Computed values

Q: What does r²SCAN and r²SCAN+rVV10 give for Al2 Ba2 Ca1 P4 [#12]?
A: The static ε$_r$ is 16.

Task: estimate the r²SCAN result for Al1 Bi1 Ni2 Zr2 [#122].
Answer: static ε$_r$ 27

Q: What does r²SCAN+D3(BJ) give for sodium tellurate [#139]?
A: The static ε$_r$ is 33.

When Dy3Ga5O12 (Ia-3d) is measured, the static permittivity is 12.36 (two-terminal capacitance at 1 MHz).
Task: estimate the BLYP result for Dy3Ga5O12 [Ia-3d].
Answer: static ε$_r$ 15

Task: estimate the r²SCAN+U and HSE06 result for BaCaVO(PO4)2 [P21/c].
Answer: static ε$_r$ 10

Q: What does r²SCAN give for Li2ZnSnS4 [Pc]?
A: The static ε$_r$ is 7.

Q: What does r²SCAN give for Ca2 O4 Pd1 [#55]?
A: The static ε$_r$ is 12.

Q: What does r²SCAN and HSE06 give for Ba2CuSi2O7 [C2/c] (remark: has imaginary modes)?
A: The static ε$_r$ is 10.

Task: estimate the r²SCAN result for La3 N1 O1 S2 [#12] (strained +0.75% in shear between [100] and [010]).
Answer: static ε$_r$ 18

Q: What does GGA-PBEsol give for Cl6 Cs1 Na2 Rh1 [#148] (at a pressure of 8 GPa)?
A: The static ε$_r$ is 6.

Q: What does r²SCAN and HSE06 give for F6 Ga1 Pd1 [#2]?
A: The static ε$_r$ is 6.

Q: What does GGA-PBEsol give for C2 O2 Rb1 [#12] (in the CsC$_2$O$_2$ lattice)?
A: The static ε$_r$ is 9.

Task: estimate the r²SCAN result for aluminum tantalate [#88].
Answer: static ε$_r$ 21

Q: What does r²SCAN+U and HSE06 give for Fe1 Na1 O8 Se2 [#12]?
A: The static ε$_r$ is 9.

Q: What does r²SCAN and HSE06 give for Au2 O16 S4 Y1 [#12]?
A: The static ε$_r$ is 8.

Task: estimate the r²SCAN result for B1 Cu2 Ga1 S4 [#121] (remark: doubtful).
Answer: static ε$_r$ 10

Task: estimate the r²SCAN and HSE06 result for HgRhF6 [R-3].
Answer: static ε$_r$ 7

As measured, SiC (α, P63mc) has a static permittivity of 9.7 (298 K, DC).
Q: What does r²SCAN give for 51R-silicon carbide?
A: The static ε$_r$ is 10.

Q: What does r²SCAN give for Cl3 N1 Pr4 S3 [#186]?
A: The static ε$_r$ is 15.

In experiments on AlP (F-43m), the static permittivity is 9.8 (compilation).
Q: What does r²SCAN+D4 give for cubic aluminum phosphide?
A: The static ε$_r$ is 9.

Task: estimate the r²SCAN+U and HSE06 result for Fe2 O14 P4 Sr1 [#2].
Answer: static ε$_r$ 10

Q: What does r²SCAN give for O12 Pb5 Sn3 [#1] (biaxial ε$_∥$ = +0.5%, (001) plane) (remark: doubtful)?
A: The static ε$_r$ is 24.

Q: What does r²SCAN give for Ge1 Mg1 O4 Zn1 [#36]?
A: The static ε$_r$ is 18.

Task: estimate the r²SCAN and r²SCAN+rVV10 result for ordered Sr$_{0.8}$Ca$_{0.2}$Te [#139].
Answer: static ε$_r$ 11